Computed values

trigonal MoVC (P3m1); PET-OMat-S (machine-learned potential); lowest optical phonon at the zone centre (negative if imaginary): 199.2 cm⁻¹
monoclinic FeMnLa₂O₆ (P2₁/c); r²SCAN+U; computed least direct gap: 1.33 eV
tetragonal GaPtGe (P4/nmm); r2SCAN; width of the hyperbolic range of photon energy: 0.00 eV; chroma C*: 11; lightness L*: 83; redness a*: 1; yellowness b*: 11; least plasma energy over polarisations: 6.01 eV
tetragonal Nb₂TaVC₄ (I4̄m2); r2SCAN; lowest optical phonon at the zone centre (negative if imaginary): 163.4 cm⁻¹
In2AlAs3 (P-3m1); r2SCAN; computed band gap: 0.00 eV
rhombohedral magnesium germanium nitride (R3̄m), biaxial ε_∥ = +1.5%, (0001) plane; PBEsol; mean electron effective mass: 0.40 m_e
MoSi2-type PdZr₂ (I4/mmm); r²SCAN with the coupling to phonons; Sommerfeld coefficient γ in r2SCAN: 5.98 mJ/(mol K²)
HfNiGe (F-43m); PBE; lowest optical phonon at the zone centre (negative if imaginary): 190.7 cm⁻¹
tetragonal ordered Rb₀.₇₅Na₀.₂₅Ge (P4̄m2); HSE06; computed band gap: 0.30 eV
hexagonal RhCuO₂ (P6₃/mmc); r2SCAN; density: 7.04 g/cm³; energy above competing phases: -38 meV/atom; cohesive energy: 4.56 eV/atom
trigonal CoMnAs₂ (P3̄m1); r²SCAN, from the Fermi surface; mean plasma frequency: 4.83 eV
hexagonal EuLiP (P6₃/mmc); r²SCAN+U, with Eu²⁺ and U = 5 eV; position of the lowest empty 4f level by r2SCAN+U: 8.9 eV; position of the highest filled 4f level by r2SCAN+U: -1.3 eV
trigonal ZnCd₂S₂Se (P3m1), neutral V_Cd defect (site 1 of 4), supercell size: 36 atoms; PBEsol; mean outward shift of the defect site's first shell of neighbours: -0.159 Å; largest shift of a host atom: 0.192 Å
tetragonal Cu₂AgPt (I4̄m2); r2SCAN; volume: 14.0 Å³/atom
tetragonal ZnSr₂As₂ (I4/mmm); HSE06@PBE; computed band gap: 1.00 eV
cubic sodium hexafluoroantimonate (Fm3̄m); PBEsol (remark: doubtful); hole mass (harmonic mean over directions): 5.303 m_e
monoclinic NaF₃ (C2/m); r2SCAN; shear modulus: 10.7 GPa; Young's modulus: 28 GPa
V2O5 (I41), no spin; r²SCAN+U; formation energy: -2.23 eV/atom; vs experimental value: V2O5 (Pmmn): formation enthalpy -2.31 eV/atom (298 K)
V3Co (Pm-3n), on the lattice of V3Ir; r2SCAN; lowest optical phonon at the zone centre (negative if imaginary): 151.8 cm⁻¹
Ca2YAs2 (R-3m); r2SCAN; net magnetic moment: 0.00 μB/atom
orthorhombic IrCuS₃ (Cmc2₁); r²SCANh; computed band gap: 1.15 eV
cubic NbTl₃S₄ (I4̄3m); HSE06; computed least direct gap: 3.13 eV; computed band gap with spin-orbit coupling: 2.60 eV; vs experimental value: optical gap 2.5 eV (optical transmittance edge)
trigonal barium metatantalate (P3̄1m); PBE0; computed band gap: 6.76 eV; vs experimental value: BaTa2O6 (orthorhombic): band gap 4.1 eV
monoclinic Bi₂Sb₄Te₉ (C2/m), 2D sheet, thickness of 2 layers; PBE+D3(BJ); cleavage energy: 0.46 J/m2
orthorhombic tantalum oxynitride (Pnma); HSE06; computed least direct gap: 1.04 eV; vs experimental value: TaON (C2/m): smallest direct gap 2.59 eV (powder, optical)
trigonal Cd₂Bi₂S₃I₄ (P3̄m1); HSE06; computed least direct gap: 1.21 eV
tetragonal ZrCaLi₂O₄ (I4̄m2); r2SCAN; density: 3.67 g/cm³; energy above competing phases: 47 meV/atom
strontium–oxygen defect pair in the Al₆Ga₃₀N₃₆ lattice; HSE06 with charge correction, and PBE+U band edges corrected to HSE06; level above the valence edge: 0.6858 eV; luminescence energy: 2.40 eV
sphalerite zinc selenide, biaxial ε_∥ = +2%, (110) plane; WC; computed smallest direct gap: 0.980 eV; vs experimental value: unstrained ZnSe (zincblende, F-43m): band gap 2.82 eV (0 K)
tetragonal Ga₅AgMg₂Li₂ (P4₂/m); r2SCAN; width of the hyperbolic range of photon energy: 0.00 eV; chroma C*: 0.00; lightness L*: 92; redness a*: 0.00; yellowness b*: 0.00; least plasma energy over polarisations: 6.22 eV
cubic PtLu (Pm3̄m), wavelength: 633, thickness: 10; PBEsol, from the optical spectrum; plasma energy of the free electrons: 7.48 eV
hexagonal NSF₃ (P6₃mc); BSE on r²SCAN; linear dichroism of the F K edge: 0.868 Mb; depth of the F K edge's first peak under the conduction band by the Bethe-Salpeter equation: 5.7 eV